Calculated properties

| compound | symmetry | theory | Sommerfeld coefficient γ [mJ/(mol K²)] | measured |
|---|---|---|---|---|
| LaPtIn | P-62m | PBEsol with the coupling to phonons | 7.54 | Sommerfeld coefficient 7.35 mJ/(mol K²) (at a low temperature, from the heat capacity, on a polycrystal) |
| CuAu-type BiLi | - | PBEsol with the coupling to phonons | 2.37 | Sommerfeld coefficient 2.9 mJ/(mol K²) (at a low temperature, from the heat capacity, on a single crystal) |
| ScS | P63/mmc | PBEsol with the coupling to phonons | 3.91 | ScS (Fm-3m): Sommerfeld coefficient 5.16 mJ/(mol K²) (below 9 K, from the specific heat, on a polycrystal) |
| LaTe3 | Cmcm | PBEsol with the coupling to phonons | 3.19 | Sommerfeld coefficient 1.1 mJ/(mol K²) (with the Fermi surface partly gapped by charge-density waves, from 1.9 to 3.7 K, from the heat capacity, on a single crystal) |